compound; symmetry; system; method; remark; result; experiment
Mn3In2F8; C2/m; -; HSE06 hybrid DFT; -; "ε_inf 2.77; refr. index 1.66; birefringence magnitude 0.079; reflectivity below the band gap 0.062; αel 20.5 Å³ per formula unit"; -
AlCoCuSe₄; P4₁22, No. 91; -; r2SCAN meta-GGA; -; "absolute value of eQV_zz/h at the cobalt nucleus 8.30 MHz; highest-frequency Co NQR line 1.73 MHz; main component Vzz of the EFG tensor at Al -0.43 ×10²¹ V/m²; quadrupole asymmetry parameter for aluminum 0.53; absolute value of eQV_zz/h at the aluminum nucleus 1.52 MHz; highest-frequency Al NQR line 0.434 MHz"; -
YCu2InO4; P-3m1; -; r2SCAN + SOC; The undoped crystal's own electrons and holes change the coefficient by 10 μV/K or more up to 10¹⁸ per cm³ at 600 K and up to 10¹⁹ at 900 K, and the second set's often at heavier doping and lower temperature too. Those values, of which some even have their sign reversed, hang on the gap, and on giving electrons and holes the same relaxation time. r2SCAN usually makes a gap too narrow. HSE06 gives these bands a gap of 1.89 eV; "intrinsic electrical conductivity in the a direction divided by the relaxation time at 600 K 0.0039 ×10¹⁸ per Ω m s; intrinsic electrical conductivity in the a direction divided by the relaxation time at 900 K 0.12 ×10¹⁸ per Ω m s; c-axis electrical conductivity per relaxation time σ/τ of the undoped material at 600 K 0.00072 ×10¹⁸ per Ω m s; c-axis electrical conductivity per relaxation time σ/τ of the undoped material at 900 K 0.016 ×10¹⁸ per Ω m s"; -
Ba₂MnTe₃; Pnma, No. 62; 300 K; r2SCAN+rVV10; -; "κph 1.4 W/mK; isotopically pure lattice thermal conductivity 1.4 W/mK; phonon thermal conductivity for a grain size of 100 nm 1.1 W/mK; lattice thermal diffusivity 1.2 mm²/s; isochoric volumetric heat capacity 1.12 MJ/(m³ K); heat-capacity-weighted mean anharmonic linewidth relative to frequency (%) 1.4"; -
H₃RbTe; Pnnm, No. 58; -; r2SCAN meta-GGA; -; "average Bader charge of Rb 0.82 e; average Bader charge of H -0.03 e; average Bader charge of Te -0.74 e"; -
In₂LaPd₄Y; P6̄m2, No. 187; -; r2SCAN meta-GGA; -; "volume-specific absorption cross-section σ_abs/V of a small sphere in H₂O (400–700 nm) 26 μm²/μm³; volume-specific absorption cross-section σ_abs/V of a small sphere in H₂O (700–1350 nm) 5.2 μm²/μm³"; -
LiSr₄Tl₃; R3̄m, No. 166; -; r2SCAN meta-GGA; -; magnetization M 0.01 Bohr magnetons per atom; -
Au₂LaZn₂; I4/mmm, No. 139; -; MS2; -; mean density of states in a window of roughly ±0.2 eV centred on EF 0.556 states/eV per atom; -
B₃CoMn; Cmcm, No. 63; -; r2SCAN meta-GGA; -; volume 7.7 Å3/atom; -
ClNbO₈Pb₂Se₂; P2₁, No. 4; -; r2SCAN+D4; -; volume 16.5 Å3/atom; volume = 16.40 Å³/atom (293 K, diffraction)
Pt₂ScSi; Pnma, No. 62; face: (1 0 1); r2SCAN meta-GGA; -; γ_(101) for the most stable termination 1.63 J/m²; -
Se₃Zr₂; R3̄, No. 148; -; SCAN; -; theoretical band gap 0.00 eV; -
AgGaSe₄Sn; I4̄, No. 82; -; HSE06 hybrid DFT; -; theoretical band gap 1.75 eV; AgGaSe4Sn (tetragonal): band gap = 1.7 eV
In₃N₃Nb₂Sc₄; C2/c, No. 15; -; r2SCAN meta-GGA; -; "distance between the nearest niobium and nitrogen atoms 2.16 Å; distance between the nearest scandium and nitrogen atoms 2.19 Å; shortest In–In distance 3.05 Å"; -
RhSn₂Sr₂; C2/m, No. 12; -; r2SCAN meta-GGA; -; "G 20.9 GPa; Young's modulus E 54.8 GPa; Poisson's ratio σ 0.31; mass per unit volume 5.96 g/cm³; bulk modulus of elasticity 47.8 GPa; universal elastic anisotropy (AU) 0.55"; -
AgAu₂Cd₄; R3̄m, No. 166; -; r2SCAN meta-GGA; -; "Drude plasma frequency 7.07 eV; root mean square (RMS) electron velocity on the Fermi surface 11.5 ×10⁵ m/s; product of electrical resistivity ρ and carrier mean free path λ 12.0 ×10⁻¹⁶ Ω m²; ħω_p,min 6.09 eV; plasma frequency along the direction where it is highest 7.51 eV; ρλ product along the best axis 11.0 ×10⁻¹⁶ Ω m²"; -
Ag₃BaSr; Cmcm, No. 63; -; r2SCAN meta-GGA; -; "shortest Ag–Ag distance 2.79 Å; distance between the nearest strontium and silver atoms 3.27 Å; distance between the nearest barium and silver atoms 3.54 Å"; -
C6H9BrN2O6P2; P-1; -; r2SCAN+rVV10; -; "elastic stiffness constant C24 10.7 GPa; elastic stiffness constant C25 -3.9 GPa; elastic stiffness constant C26 -5.7 GPa; elastic stiffness constant C34 3.1 GPa; elastic stiffness constant C35 -7.4 GPa; elastic stiffness constant C36 -0.2 GPa"; -
NSi₃V₅; P6₃/mcm, No. 193; -; r2SCAN meta-GGA; -; "current spin polarisation (positive for majority spin) 0.00 %; smallest principal plasma frequency 2.70 eV; free-carrier plasma frequency along the direction where it is highest 3.04 eV; ρλ product 15.6 10⁻¹⁶ Ω m²; ρλ along the best axis 13.3 10⁻¹⁶ Ω m²; ρ0λ along the worst transport axis 17.0 10⁻¹⁶ Ω m²"; -
HfNi₂P₂; I4/mmm, No. 139; -; r2SCAN meta-GGA; -; lowest zone-centre optic mode frequency (negative when imaginary) 119.5 cm⁻¹; -
Rb₂S₂SeSn₂; C2/m, No. 12; -; r2SCAN+rVV10 shifted to the HSE06 gap; -; "theoretical absorption edge offset above Eg 0.23 eV; E_onset (direct absorption, α = 10/μm) 1.82 eV; α_dir(589 nm) 18 per μm; limiting efficiency of a 0.5-micrometre-thick solar cell based on the direct absorption spectrum 23.0 %"; -
Ba₂S₆TaY; R3̄m, No. 166; -; r2SCAN+rVV10; -; energy offset between the first and second valence bands 0.05 eV; -
interface between PtSi(001) and Si(001); -; -; r2SCAN meta-GGA; "an idealized interface; this method failed its lab check"; "Schottky barrier height for electrons, φBn 0.75 eV; p-type Schottky barrier height 0.03 eV"; -
Mg2ZrRu4Ge; P4/mmm; -; MACE-MPA-0 (machine-learned potential); without LO-TO splitting; highest Γ-point phonon frequency 305 cm⁻¹; -
CaGaNiSi; R3m, No. 160; -; r2SCAN meta-GGA; -; ΔEf -0.53 eV per atom; -
As₄Ca₂ScZr; P2/m, No. 10; -; r2SCAN meta-GGA; -; "elastic stiffness constant C44 53.8 GPa; elastic stiffness constant C55 52.7 GPa; elastic stiffness constant C66 40.7 GPa; elastic stiffness constant C15 -20.5 GPa; elastic stiffness constant C25 20.9 GPa; elastic stiffness constant C35 -0.5 GPa"; -
beta-NaFeO2-type magnesium silicon nitride; -; O-for-N substitution (ON), Wyckoff position 4a at (0.05, 0.6, 0.36), chemical potentials most favourable to the defect; r2SCAN with HSE06 band edges; -; "energy of formation for net charge +1 with the electron chemical potential at the VBM -2.16 eV; energy of formation for net charge -1 with the electron chemical potential at the VBM 7.64 eV; energy of formation for net charge -2 with the electron chemical potential at the VBM 13.64 eV"; -
P63/mmc MoSe2(0001) on R-3m CuInO2(11-20); -; -; r2SCAN+rVV10; -; "work of separation (WoS) 0.56 J/m²; shortest interatomic distance across the interface 2.83 Å; dipole-induced potential shift at the interface -0.04 eV"; -
Ac₃CeNa₄S₈; R3̄m, No. 166; -; r2SCAN+rVV10; -; theoretical band gap 1.03 eV; -
Ba₂CeGeO₆; Fm3̄m, No. 225; -; r2SCAN meta-GGA; -; ΔEf -2.95 eV per atom; -
Ce2US6; Immm; -; r2SCAN shifted to the HSE06 gap; -; "theoretical absorption edge offset above Eg 0.10 eV; E_onset (direct absorption, α = 10/μm) 1.46 eV; α_dir(589 nm) 2.9 per μm; limiting efficiency of a 0.5-micrometre-thick solar cell based on the direct absorption spectrum 29.9 %"; -
Pb4CGe3; P-4m2; -; r2SCAN+rVV10+SOC; -; ΔEf 0.66 eV per atom; -